{"formula": "WC-type MoP", "case": "uniaxially strained by +0.8% along [11̄00]", "xc": "PBEsol+DMFT", "Sommerfeld constant [mJ/(mol K²)]": 2.046, "experiment": "MoP (P-6m2): Sommerfeld coefficient 2.38 mJ/(mol K²) (from the heat capacity, on a single crystal)"}
{"formula": "CoRh₄", "sg": "I4/m", "case": "(110) slab, film thickness 4.2 Å", "xc": "PBEsol+DMFT", "Sommerfeld constant [mJ/(mol K²)]": 75.50}